| Crystal | Symmetry | Functional | Remark | Result | experiment |
|---|---|---|---|---|---|
| ZnO | P6_3/mmc, hexagonal | HSE06 | - | theoretical least direct gap 2.50 eV | ZnO (wurtzite, P63mc): band gap 3.2 eV |
| GaIrTaLi | F-43m, cubic | HSE06 | - | theoretical least direct gap 2.09 eV; theoretical band gap with spin-orbit coupling 1.39 eV; theoretical least direct gap with spin-orbit coupling 1.99 eV | - |
| EuFeP2O7 | P-1 | HSE06 | - | theoretical least direct gap 2.26 eV | - |
| HfCs2Cl4F2 | C2/m, monoclinic | HSE06 | - | theoretical least direct gap 5.78 eV; theoretical band gap with spin-orbit coupling 5.77 eV; theoretical least direct gap with spin-orbit coupling 5.77 eV | - |
| BiKGeO4 | P2_1/m, monoclinic | HSE06 | - | theoretical least direct gap 4.25 eV; theoretical band gap with spin-orbit coupling 3.98 eV; theoretical least direct gap with spin-orbit coupling 3.99 eV | - |
| Ra2HoTaO6 | Fm-3m | r²SCAN | 4f levels left out | theoretical least direct gap 4.06 eV | - |
| Mo3Zn2O8 | P6_3mc, hexagonal | HSE06 | - | theoretical least direct gap 2.93 eV | smallest direct gap 1.9 eV (single crystal, photoelectrochemical photocurrent spectrum) |
| Sr2TeSe | R3m, rhombohedral | r2SCAN+rVV10 | - | theoretical least direct gap 2.69 eV; theoretical band gap with spin-orbit coupling 1.90 eV | - |
| Li2In2GeS6 | Cc | HSEsol | - | theoretical least direct gap 3.04 eV | band gap 3.45 eV (powder) |
| Zn3BN3 | P63/m | r²SCAN | - | theoretical least direct gap 1.89 eV | - |
| SrGe2F6 | C2/m | HSE06 | - | theoretical least direct gap 5.48 eV; theoretical band gap with spin-orbit coupling 4.98 eV | - |
| TlAsSe2 | P2_1/c, monoclinic | SCAN | - | theoretical least direct gap 1.29 eV | - |
| CsTh2P3O12 | C2/c, monoclinic | HSE06 | - | theoretical least direct gap 6.93 eV; theoretical band gap with spin-orbit coupling 6.94 eV; theoretical least direct gap with spin-orbit coupling 6.95 eV | - |
| turquoise (CuAl6(PO4)4(OH)8·4H2O) | - | r²SCAN | - | theoretical least direct gap 1.97 eV | - |
| C6H6CuN5 | Pmmn, orthorhombic | HSE06 | - | theoretical least direct gap 4.81 eV; theoretical band gap with spin-orbit coupling 4.80 eV | - |
| Sn2Mg2NaK3 | Pm, monoclinic | HSE06 | - | theoretical least direct gap 0.60 eV; theoretical band gap with spin-orbit coupling 0.32 eV; theoretical least direct gap with spin-orbit coupling 0.57 eV | - |